* Mg₂Cd₂Se₃S (P1, No. 1): r2SCAN+D4 (remark: doubtful: it includes the strain energy of another functional's geometry) MgCdSe₂–MgCdS₂ mixing energy (Pc endmembers as reference) -5.492 meV/atom
* C15 YbRh₂(111) surface, top layer a half layer of Rh, then Yb: DFT-r2SCAN mean in-plane tensile surface stress 2.5 N/m
* MnSnF₆ (R3̄, No. 148), 300 K: r2SCAN+U lattice thermal conductivity (κ_l) along [100] 3.2 W/m·K, phonon thermal conductivity along b 3.2 W/m·K, c-axis lattice thermal conductivity 4.5 W/m·K
* Y3Rh (Pnma), (100) surface, ending in 2 Y over Rh: DFT-r2SCAN mean in-plane tensile surface stress 1.5 N/m
* C₆H₅IN₂O₂ (P1̄, No. 2): r2SCAN+rVV10 incompressibility 15 GPa
* ThPd₆Pb (P4/mmm, No. 123): DFT-r2SCAN real part of the dielectric constant at a wavelength of 633 nm 7.2, imaginary part of the relative permittivity at 633 nm 24
* BaCaZnSe₃ (Cmcm, No. 63): r2SCAN+rVV10 formation energy relative to the convex hull 16 meV/atom, cohesive energy of the solid 4.22 eV atom⁻¹, crystallographic density D_x 4.92 g/cm3
* La₃Pt₄Cu₂ (C2/m, No. 12): DFT-r2SCAN Im ε_inter at ħω = 3 eV 16, Im ε_inter at ħω = 5 eV 7.4
* Ba₅P₉ (Fdd2, No. 43): DFT-HSE06 computed E_gap 0.0 eV
* orthorhombic lanthanum gallate (Pnma, No. 62): revPBE+D3 cell parameter a 5.538 Å, unit cell dimension b 7.823 Å, c 5.532 Å; vs measured: a = 5.486, b = 7.764, c = 5.514 Å (diffraction, on the paper's own axes)
* Co₆Al₅Si (Cmmm, No. 65): DFT-r2SCAN incompressibility 193 GPa
* MnVBr₄ (P2/m, No. 10): r2SCAN+U+rVV10 electron m* (∥ a) 3.4 mₑ, electron effective mass m_e* along the b direction 7.0 mₑ, electron effective mass m_e* along the c direction 25 mₑ
* Ti₂NbMn (P4/mmm, No. 123): DFT-r2SCAN net magnetization 0.0 μ_B/atom
* non-crystalline Si₀.₅₉La₀.₂₂Sr₀.₁₉O₁.₇: a learned potential dens. 3.715 g/cm3, total atomic number density 66.439 atoms/nm³, average cation coordination number 5.232
* hexagonal diamond tin: DFT-r2SCAN (remark: metallic, and in good metals electrons carry most of the heat; the lattice part leaves out scattering by electrons, so may be too high) frequency of the lowest Γ-point optical mode (negative values denote imaginary frequencies) 30.69 1/cm, lattice thermal conductivity at 300 K, averaged over x, y and z 19.19 W/m·K, κ_L perpendicular to c at 300 K 19.84 W/m·K, lattice thermal conductivity parallel to c (300 K) 17.89 W/m·K, directionally averaged lattice thermal conductivity at 300 K without isotope scattering 20.34 W/m·K; vs measured: Sn (I41/amd): thermal conductivity 0.516 W/(cm K) (along c, 298.2 K); Sn (β, I41/amd): thermal conductivity 67 W/(m K), thermal conductivity 74 W/(m K) (single crystal, in the basal plane, 298 K)
* SrTi2Ir3 (P4/mmm): LAK computed E_gap 0.0 eV
* SnNbF₇ (P2₁/m, No. 11), fluorine vacancy (V_F), 2e (0.38, 0.25, 0.42): r2SCAN+rVV10 with HSE06 band edges (remark: By its imaginary polar vibration the perfect crystal would distort at 0 K, and these numbers are for the undistorted form) donor level (+/0) above E_v 3.34 eV, donor level (+/0) below E_c 1.08 eV, acceptor level (0/-) above E_v 4.12 eV, acceptor level (0/-) below E_c 0.31 eV
* C10H16B2N2O2 (C2/c): r2SCAN+rVV10 computed E_gap 3.6 eV
* Mg₃HgTe₄ (I4̄2m, No. 121): DFT-r2SCAN (remark: the crystal is unstable) reaction energy for release of solid Mg 2.05 eV per Mg atom
* Pd₅Zn₂In₂ (P3̄m1, No. 164): DFT-r2SCAN E_f -0.5 eV atom⁻¹
* K₂BaV₃F₁₂ (C2/m, No. 12): DFT-HSE06 computed E_gap 0.0 eV
* AgCuSc₂Se₄ (I4̄, No. 82), at 4 GPa: r2SCAN+SOC V/N 24 Å³/atom
* RbGaBP2O8(OH) (P21/c): DFT-r2SCAN occupation n_4p per Rb atom 6.0, barycentre of the filled part of the Rb 4p band referenced to the valence band edge E_v -8.14 eV, occupation n_4s per Ga atom 0.5, barycentre of the filled part of the Ga 4s band referenced to the valence band edge E_v -7.26 eV, occupation n_4p per Ga atom 0.8, barycentre of the filled part of the Ga 4p band referenced to the valence band edge E_v -5.02 eV
* Mg₄VO₅ (I4/m, No. 87): r2SCAN+U elastic shear modulus 129 GPa, tensile modulus 309 GPa, Poisson's ratio 0.20, crystallographic density D_x 3.99 g/cm3, bulk modulus 171 GPa, universal anisotropy 0.01